First-principles data

| Crystal | Symmetry | Case | Theory | Remark | Result | expt. |
|---|---|---|---|---|---|---|
| Cs2ZnF4 | I4/mmm | - | r²SCAN+rVV10 | without LO-TO splitting | highest phonon wavenumber at q = 0 (without LO–TO splitting) 388 cm⁻¹ | - |
| ScI3 | R-3, no. 148 | - | r²SCAN+rVV10 | - | hole effective mass in the heaviest direction 1.60 m0; splitting between the top two valence bands at the VBM 0.02 eV; closest approach in energy of the next band to the lowest conduction band in the vicinity of the CBM 0.00 eV; minimum VB1–VB2 splitting over states near the VBM 0.00 eV | - |
| Ba2SiS4 | P2_1/m, no. 11 | - | PBE | - | ΔHf -1.66 eV per atom | - |
| NbTaCN(11-20) | R3m, no. 160 | 7.8 Å film | PBEsol | - | specific surface energy 3.03 J m⁻² | - |
| zinc blende ZnTe | - | +3% biaxial strain in the (001) plane, other dimensions held | LDA | - | calculated min. direct gap 0.757 eV | unstrained ZnTe (cubic, F-43m): band gap = 2.26 eV (300 K) |
| UNd2O6 | Immm, no. 71 | - | r2SCAN | - | D_calc 8.45 g/cm^3; energy relative to the most stable decomposition products -50 meV atom⁻¹ | - |
| CdK2SiTe4 | I-42m, no. 121 | - | r²SCAN+rVV10 | - | D_calc 4.66 g/cm^3; energy relative to the most stable decomposition products -30 meV atom⁻¹; cohesive energy per atom 3.00 eV per atom | - |
| BeAs2 | I4_1/amd, no. 141 | - | r2SCAN | - | D_calc 4.67 g/cm^3; energy relative to the most stable decomposition products 20 meV atom⁻¹; cohesive energy per atom 3.40 eV per atom; DOS at the Fermi level 0.01 per eV per atom | - |
| MoHfN2 | P-6m2, no. 187 | on the lattice of HfNbN2 | PBEsol | - | near-Fermi-level density of states (DOS, window half-width ≈ 0.2 eV) 0.637 states/eV per atom; Fermi-surface average of vF 2.952 10⁵ m/s; direction-averaged ωp 4.081 eV; free-carrier plasma energy in the ab plane 4.242 eV; c-axis Drude plasma frequency 3.737 eV; ρ0λ averaged over transport directions 9.350 10⁻¹⁶ Ω m² | - |
| In4SbAs3 | I-42m, no. 121 | - | r²SCAN+rVV10 | - | V/N 29.7 Å^3/atom | - |
| Si: silicon with 2 C and 1 Ni added, and 1 Si removed, structure e38c87 | - | - | PBEsol | - | ΔE vs. initial structure -0.32 eV | - |
| B2 AlRu | - | - | SCAN | - | calculated band gap 0.00 eV | band gap = 0 eV (metallic, no gap) |
| Pb6AuAgBa2 | Amm2, no. 38 | - | r2SCAN | - | ΔHf -0.43 eV per atom | - |
| LaPd2BiSb | P4/nmm | - | r2SCAN | - | ΔHf -0.86 eV per atom | - |
| TlSc3B | Pm-3m, no. 221 | - | r2SCAN | - | V/N 20.4 Å^3/atom | volume = 18.47 Å³/atom (diffraction) |
| CuAu-ordered GaAlN2 | P-4m2 | +2.4% biaxial strain in the (001) plane, other dimensions held | GW (G₀W₀@PBE) | - | calculated band gap 3.83 eV | - |
| Na4SiO4 | P4_2/nmc, no. 137 | - | r2SCAN | - | D_calc 2.82 g/cm^3; energy relative to the most stable decomposition products 42 meV atom⁻¹; cohesive energy per atom 4.50 eV per atom | Na4SiO4 (hexagonal): density = 2.5 g/cm³ |
| TiCaN2 | Pmmn, no. 59 | - | r2SCAN | - | D_calc 3.61 g/cm^3; cohesive energy per atom 5.73 eV per atom | - |
| ZnLiP | P6_3mc, no. 186 | - | r²SCAN+rVV10 | - | D_calc 3.86 g/cm^3; cohesive energy per atom 2.89 eV per atom | - |
| Mo2SbP | P-6m2, no. 187 | - | PET-MAD-S 1.6 (machine-learned potential) | - | isotropic shear modulus μ (Hill approximation) 106.5 GPa; Hill-averaged Young's modulus 263.9 GPa; C11 255.6 GPa; C12 74.38 GPa; C13 133.6 GPa; C33 381.6 GPa | - |
| SnTe | Pm-3m, no. 221 | - | r2SCAN | - | hyperbolic window width ΔE 0.00 eV; CIE 1976 a,b chroma 11; lightness in CIE L*a*b* colour space 80; a* -2; colour coordinate b* -11; minimum principal-axis plasma energy ħω_p,min 6.38 eV | - |
| Li2PdPt | P-6m2 | - | r²SCAN, from the optical spectrum | - | Drude plasma frequency 6.60 eV | - |
| PbBrI | R3m, no. 160 | two-dimensional crystal, 2 layers | r2SCAN | - | calculated band gap 2.95 eV | - |
| wurtzite ZnS | P63mc | (11-20) surface, 5.7 Å film | HSE06 | - | calculated min. direct gap 4.029 eV | bulk ZnS (2H, P63mc): band gap = 3.91 eV (2 K, gap at Gamma) |
| TaO2Cl | P4/mmm, no. 123 | - | r²SCAN+rVV10 | - | D_calc 5.20 g/cm^3; energy relative to the most stable decomposition products 31 meV atom⁻¹; cohesive energy per atom 6.50 eV per atom | - |
| IrRhCu2 | P3m1 | - | PBEsol | - | Debye temperature from elastic constants 393.1 K | - |
| ZnCa2N2 | I4/mmm, no. 139 | +1.6% biaxial strain in the (001) plane | GLLB-SC | - | hole eff. mass (directional harmonic avg.) 0.794 m0 | - |
| NdN | Fm-3m, no. 225 | temperature: 600 | scattering in proportion to the density of states in r²SCAN with spin-orbit coupling | - | thermopower of the undoped material at 600 K with DOS-proportional scattering -133 μV K⁻¹ | - |
| NaPt2H6 | P4/mmm | - | r2SCAN | - | V/N 9.5 Å^3/atom | - |
| wurtzite CdSe | P6_3mc, no. 186 | - | r²SCAN+rVV10 | without LO-TO splitting | highest phonon wavenumber at q = 0 (without LO–TO splitting) 188 cm⁻¹ | - |
| BiCe2N2(103) | I4/mmm, no. 139 | - | r2SCAN | - | work function Φ 3.13 eV | - |
| Mg3CaBa2P4 | P4_2/mcm, no. 132 | - | r²SCAN+rVV10 | - | V/N 25.4 Å^3/atom | - |